HSE06 predicts that Lu₂NCl₃ (#11) has a calculated E_gap of 4.46 eV.
Experimentally, NaSbS2 (C2/c) has a band gap of 1.73 eV (monoclinic, powder, 300 K, UV-Vis diffuse reflectance). HSE06 predicts that monoclinic sodium antimony disulfide (#15) has a calculated E_gap of 1.21 eV.
HSE06 gives SrGe₂O₅ (#55) a calculated E_gap of 4.22 eV.
Measurements on MgWO4 (wolframite, P2/c) find a band gap of 4.06 eV (direct, optical absorption). HSE06 gives magnesium tungsten oxide (MgWO₄) (#60) a calculated E_gap of 4.19 eV.